With r²SCAN+rVV10, we obtain for CsCu2PdCl8 [C2/m] a convex hull distance ΔE_hull of 94 meV/atom, a cohesive energy E_c of 2.97 eV atom⁻¹, a density of states at the Fermi energy of 0.24 per eV per atom, a γ_band of 6.7 mJ/(mol K²) and a density of 3.52 g cm⁻³.
Calculations on tetragonal NpOsPN [No. 129] with DFT (r2SCAN) yield a convex hull distance ΔE_hull of 0.0 meV/atom, a cohesive energy E_c of 6.26 eV atom⁻¹, a density of states at the Fermi energy of 0.56 per eV per atom, a γ_band of 5.24 mJ/(mol K²), a density of 12.39 g cm⁻³ and a heat of formation with spin-orbit effects included of -1.085 eV atom⁻¹.
Calculations on Th2Ni17-type Y₂Fe₁₇ with DFT (r2SCAN) yield a convex hull distance ΔE_hull of 12 meV/atom, a cohesive energy E_c of 4.60 eV atom⁻¹, a density of states at the Fermi energy of 0.54 per eV per atom, a γ_band of 24.1 mJ/(mol K²) and a density of 7.16 g cm⁻³. Experiment gives Y2Fe17 (P63/mmc) a density of 7.266 g/cm³ (Th2Ni17 type, X-ray density).
With DFT (r2SCAN), we obtain for MgGaN [P4/nmm] a C_V,m at 50 K of 9.6 J/(mol K), a C_V,m at 100 K of 27.6 J/(mol K), a C_V,m at 200 K of 50.7 J/(mol K), a C_V,m at 298 K of 60.9 J/(mol K), a C_V,m at 600 K of 70.8 J/(mol K) and a C_V,m at 1000 K of 73.2 J/(mol K).
Calculations on trigonal VSnS₃Se [No. 156] (on the lattice of VPtS3Se) with PBEsol+DMFT yield a γ of 29.208 mJ/(mol K²).
Calculations on cubic HgTl [No. 221] with DFT (r2SCAN) yield a convex hull distance ΔE_hull of 8 meV/atom, a cohesive energy E_c of 1.29 eV atom⁻¹, a density of states at the Fermi energy of 0.53 per eV per atom, a γ_band of 2.50 mJ/(mol K²), a density of 11.94 g cm⁻³ and a heat of formation with spin-orbit effects included of 0.014 eV atom⁻¹.
Calculations on L12 trititanium aluminide (Ti3Al) [No. 221] with PBEsol+DMFT yield a γ of 11.548 mJ/(mol K²).
Calculations on cubic ErTl₃ [No. 221] with DFT (r2SCAN) (remark: 4f levels left out) yield a convex hull distance ΔE_hull of 0.0 meV/atom, a density of states at the Fermi energy of 0.47 per eV per atom, a γ_band of 4.40 mJ/(mol K²), a density of 12.46 g cm⁻³ and a heat of formation with spin-orbit effects included of -0.287 eV atom⁻¹.
With DFT (r2SCAN), we obtain for ThCN [C2/m] a phonon entropy at 50 K of 6.0 J/(mol K), a phonon entropy at 100 K of 20.4 J/(mol K), a phonon entropy at 200 K of 48.6 J/(mol K), a phonon entropy at 298 K of 70.8 J/(mol K), a phonon entropy at 600 K of 115.8 J/(mol K) and a phonon entropy at 1000 K of 151.8 J/(mol K).
Calculations on hexagonal Ti₆MnSn₂ [No. 189] with DFT (r2SCAN) yield a convex hull distance ΔE_hull of 51 meV/atom, a cohesive energy E_c of 4.47 eV atom⁻¹, a density of states at the Fermi energy of 0.64 per eV per atom, a γ_band of 13.50 mJ/(mol K²), a density of 6.06 g cm⁻³ and a heat of formation with spin-orbit effects included of -0.260 eV atom⁻¹.
Calculations on trigonal Mn₂PdO₆ [No. 162] with r²SCAN+U+rVV10 yield a phonon entropy at 50 K of 6.3 J/(mol K), a phonon entropy at 100 K of 23.4 J/(mol K), a phonon entropy at 200 K of 72.9 J/(mol K), a phonon entropy at 298 K of 126.0 J/(mol K), a phonon entropy at 600 K of 253.8 J/(mol K) and a phonon entropy at 1000 K of 360.9 J/(mol K).
Calculations on a (110)-oriented tetragonal CrTaC₂ surface [No. 123] (4.3 Å film) with PBEsol+DMFT yield a γ of 9.216 mJ/(mol K²).
With DFT (r2SCAN), we obtain for LaAgAu2 [Fm-3m] a convex hull distance ΔE_hull of 43 meV/atom, a cohesive energy E_c of 4.03 eV atom⁻¹, a density of states at the Fermi energy of 0.36 per eV per atom, a γ_band of 3.40 mJ/(mol K²), a density of 11.76 g cm⁻³ and a heat of formation with spin-orbit effects included of -0.608 eV atom⁻¹.
With DFT (r2SCAN), we obtain for monoclinic Zn₂TiF₈ [No. 12] a C_V,m at 50 K of 42 J/(mol K), a C_V,m at 100 K of 111 J/(mol K), a C_V,m at 200 K of 194 J/(mol K), a C_V,m at 298 K of 229 J/(mol K), a C_V,m at 600 K of 261 J/(mol K) and a C_V,m at 1000 K of 270 J/(mol K).
Calculations on orthorhombic Co₂Rh₂NiAg [No. 38] (on the lattice of Co2Cu2NiAg) with PBEsol+DMFT yield a γ of 103.02 mJ/(mol K²).
With r²SCAN+rVV10, we obtain for α-platinum dibismuthide (PtBi2) a convex hull distance ΔE_hull of 0.0 meV/atom, a cohesive energy E_c of 4.01 eV atom⁻¹, a density of states at the Fermi energy of 0.23 per eV per atom, a γ_band of 1.62 mJ/(mol K²), a density of 13.11 g cm⁻³ and a heat of formation with spin-orbit effects included of -0.195 eV atom⁻¹. As measured, it has a density of 13.34 g/cm³ (pararammelsbergite, 298 K). As measured, PtBi2 (Pa-3) has a Sommerfeld coefficient of 2.001 mJ/(mol K²) (by relaxation calorimetry, on a single crystal).